1. orthorhombic NaAgZnF₄ (space group Imma, No. 74): r2SCAN with HSE06 band edges (remark: only lower bounds) p-type doping limit above the VBM 0.56 eV, depth of the n-type pinning level below EC 1.72 eV
2. Fe2CoSi (space group P4mm): r2SCAN real part of the relative permittivity at 633 nm 3.0, imaginary part of the dielectric function at 633 nm 28
3. spinel magnesium thioaluminate: HSE06 computed smallest direct gap 3.53 eV, computed energy gap including spin-orbit interaction 3.48 eV; vs measured: MgAl2S4 (Pnma): band gap 4.14 eV (single crystal, 300 K, optical energy gap), optical gap 4.33 eV (at 13 K, by optical absorption, on a single crystal)
4. orthorhombic NaAg₃O₂ (space group Ibam, No. 72), (011) slab, outermost layer half a plane of Na, subsurface O: r2SCAN average surface energy 0.87 J m⁻², lowest empty surface level below the bottom of the conduction band 0.47 eV, azimuthally averaged mean surface stress (tensile > 0) 1.0 N/m
5. monoclinic Ba₂GeP₂ (space group P2₁/c, No. 14): HSE06 computed smallest direct gap 1.19 eV, computed energy gap including spin-orbit interaction 0.94 eV, density 4.57 g/cc, E_hull (compound itself excluded from the hull) -11 meV/atom
6. Sc4Rh4TeS3 (space group P-43m): PET-OMat-S (machine-learned potential) average volume per atom 18 A^3/atom
7. orthorhombic Sc₃GaB₄ (space group Pmmm, No. 47): r2SCAN number of electrons in occupied 3d states per Sc atom 1.9, barycentre of the filled part of the Sc 3d band referenced to the Fermi energy -2.33 eV, number of electrons in occupied 4s states per Ga atom 1.1, barycentre of the filled part of the Ga 4s band referenced to the Fermi energy -6.81 eV, number of electrons in occupied 4p states per Ga atom 2.3, barycentre of the filled part of the Ga 4p band referenced to the Fermi energy -2.66 eV
8. orthorhombic Al(SH)S (space group Cmc2₁, No. 36): r2SCAN+rVV10 electron m* (∥ a) 0.22 m₀, me*[001] 0.63 m₀, me*[010] 1.1 m₀
9. ordered Hf₀.₅Zr₀.₅O₂ (space group Pc, No. 7), Va_O-Va_Zr pair, ordered alloy: r2SCAN (remark: v_O–v_Zr(-6) may not be converged; v_Zr can rearrange into a lower defect) binding energy Eb for Va_O²⁻ + Va_Zr⁴⁻ → (Va_O-Va_Zr)⁶⁻ (energy released on pairing) -0.44 eV
10. orthorhombic distrontium silicide, (100) slab, outermost layer Sr, subsurface Sr and 2 Si, from the bulk band edges: r2SCAN conduction band minimum below the vacuum level 1.6 eV
11. monoclinic C₁₀H₁₀N₂O₂ (space group P2₁/c, No. 14): r2SCAN+rVV10 energy above the ground-state hull 230 meV/atom, cohesive energy 4.99 eV atom⁻¹, density 1.40 g/cc
12. Sr6ZrO8 (space group Fm-3m): r2SCAN+D3(BJ) average high-frequency dielectric constant 3.394, static refractive index n(0) averaged over directions 1.842, signed birefringence (nε − nω) 0.000
13. orthorhombic SrYMg₆ (space group Amm2, No. 38): r2SCAN C44 11.4 GPa, C55 16.4 GPa, C66 21.5 GPa
14. Ba8PtAgAu2 (space group P2/m): r2SCAN average QTAIM atomic volume of Ba 45.0 Å3, average QTAIM atomic volume of Pt 50.8 Å3, average QTAIM atomic volume of Ag 57.6 Å3, average QTAIM atomic volume of Au 56.7 Å3
15. Ac2AgAu3 (space group Pmm2): r2SCAN lightness in the CIE L*a*b* color space 88, redness (a*) -3, yellowness (b*) 16, C* 16
16. V6AlSn (space group Pm-3): r2SCAN highest spin moment in any atom-centred sphere 1.32 μB
17. LiLaPt2O4 (space group P42/mmc): HSE06 computed smallest direct gap 1.27 eV
18. tetragonal potassium tetrachloropalladate(II) (space group P4/mmm, No. 123), negative charge carriers (e⁻): HSE06+SOC 300 K Seebeck coefficient when doped to 1e+18 carriers per cubic centimeter -546 μV/K, 300 K Seebeck coefficient when doped to 1e+19 carriers per cubic centimeter -349 μV/K, 300 K Seebeck coefficient when doped to 1e+20 carriers per cubic centimeter -168 μV/K, 300 K Seebeck coefficient when doped to 1e+21 carriers per cubic centimeter -50 μV/K
19. BaEr2CoO5 (space group Pnma): HSE06 (remark: 4f moments left out) largest sphere-integrated Co moment magnitude 2.51 μB
20. BiSiSe3 (space group R-3), holes: HSE06+SOC maximum PF/τ at 600 K with a Seebeck coefficient of at least 100 μV/K in magnitude 11 ×10¹⁰ W/(m K² s)
21. triclinic ordered GeSe₀.₇₅S₀.₂₅ (space group P1̄, No. 2), Hf_Ge, on the 2i (0.24, 0.62, 0.62) site: HSE06 (remark: further charges may be stable) 0–0 transition energy for hole capture starting from charge state +1 0.81 eV, E_rel (h⁺ capture at q = +1) 0.16 eV, mean phonon energy of the q → q + 1 hole-capture transition with q = +1 29 meV, classical activation barrier to radiationless hole capture at a centre of charge +1 0.64 eV, luminescence band maximum for radiative capture of a hole by the defect with charge +1 0.65 eV, PL band width W(300 K) for hole capture by the +1 state 0.23 eV
22. tetragonal Pd₆CuSn (space group P4/mmm, No. 123): r2SCAN C11 202 GPa, C12 145 GPa, C13 165 GPa, C33 190 GPa, C44 75.7 GPa, C66 47.1 GPa
23. rhombohedral Pb₄Bi (space group R3̄m, No. 166): r2SCAN heat of formation 0.1 eV atom⁻¹
24. orthorhombic ZnGaSnSb₃ (space group Imm2, No. 44): r2SCAN+SOC (remark: The undoped crystal's own electrons and holes change the coefficient by 10 μV/K or more up to 10¹⁹ per cm³ at 300 K, up to 10²⁰ at 600 K and up to 10²⁰ at 900 K, and the second set's often at heavier doping and lower temperature too. Those values, of which some even have their sign reversed, hang on the gap, and on giving electrons and holes the same relaxation time. r2SCAN can close a real gap) thermopower S (undoped, a direction, 300 K) -157 μV/K, thermopower S (undoped, a direction, 600 K) -146 μV/K, thermopower S (undoped, a direction, 900 K) -124 μV/K, b-axis Seebeck coefficient αb (undoped, T = 300 K) -76 μV/K, b-axis Seebeck coefficient αb (undoped, T = 600 K) -98 μV/K, b-axis Seebeck coefficient αb (undoped, T = 900 K) -91 μV/K
25. tetragonal Sc₅Bi₄Se (space group I4/mmm, No. 139), (110) slab, 11.7 Å thin film: r2SCAN+SOC density of states within about 0.2 eV of the Fermi energy 0.302 states/eV per atom
26. trigonal Ag₅MgSbO₆ (space group P3̄1c, No. 163): r2SCAN electron Fröhlich coupling constant 0.794, electron-polaron binding energy Eb 33 meV, electron polaron effective mass 0.42 m₀, dimensionless Fröhlich hole–phonon coupling constant 1.45, E_bind of the hole polaron 61 meV, effective mass of the hole polaron 1.5 m₀
27. Nb10Mo (space group C2/m), at 8 GPa: r2SCAN+SOC computed band-gap energy 0.0 eV
28. rhombohedral MgHfTe₃ (space group R3̄, No. 148): r2SCAN+rVV10 density 6.55 g/cc, E_hull (compound itself excluded from the hull) 76 meV/atom, cohesive energy 4.13 eV atom⁻¹
29. trigonal BaLaNi₂As₂ (space group P3̄m1, No. 164): r2SCAN barycentre of the filled part of the Ni 3d band referenced to the Fermi energy -1.41 eV, number of electrons in occupied 4s states per As atom 1.6, barycentre of the filled part of the As 4s band referenced to the Fermi energy -10.79 eV, number of electrons in occupied 4p states per As atom 4.2, barycentre of the filled part of the As 4p band referenced to the Fermi energy -2.98 eV
30. a-In-Zn-O (cation ratio In:Zn = 59:41): r2SCAN+rVV10 (remark: a learned potential made the glass) density 6.40 g/cc
31. double perovskite Sr₂CaWO₆ (space group P2₁/c, No. 14), Sr_Ca: HSE06 (remark: further charges may be stable) (2+/0) CTL above the VBM 0.87 eV, (2+/0) CTL below the CBM 3.76 eV
32. HfVB4 (space group P6/mmm): r2SCAN lightness in the CIE L*a*b* color space 75, redness (a*) 3, yellowness (b*) 3, C* 5